crystal & space group & system & theory & volume [Å³ per atom] & experiment \\
\hline
BiLa3S3 & C2/m & - & SevenNet-l3i5+D3(BJ) (machine-learned potential) & 33 & - \\
In3Au4 & I4/mmm & - & PBEsol & 20 & - \\
WLuMg2O6 & C2/m & - & PBEsol & 12 & - \\
CdBeGeO4 & I-4 & - & LDA & 12 & - \\
In2Al3As4P & R3m & - & PBEsol & 24 & - \\
AlLuY2O6 & R-3 & -2% (10-10) biaxial strain & PBEsol & 12 & - \\
Zn3SiO2F6 & P-3m1 & - & r2SCAN+D3(BJ) & 12 & - \\
Y3GdO6 & C2 & - & r²SCAN & 15 & - \\
KLi2F3 & Immm & -1.6% biaxial strain in the (010) plane & HISS & 11 & - \\
Cu2O & P42/mnm & - & r²SCAN & 11 & Cu2O (Pn-3m): volume 12.96 Å³/atom (diffraction) \\
ZnBaO2 & P3121 & ε_[1-100] = -2%, uniaxial & PBEsol & 16 & unstrained ZnBaO2 (P3121): volume 16.84 Å³/atom (diffraction) \\
W2MoBaSe3 & P21/m & - & r²SCAN & 23 & - \\
NbZrC2 & R-3m & - & LDA & 12 & - \\
PtZn3 & P4/mmm & - & HISS & 15 & - \\
Zn2AgCl5 & Cmcm & - & r2SCAN+rVV10 & 26 & - \\
brownmillerite In2Sr2O5 & - & -2.4% (100) biaxial strain & MACE-MPA-0 (machine-learned potential) & 16 & unstrained In2Sr2O5 (Ima2): volume 15.46 Å³/atom (diffraction) \\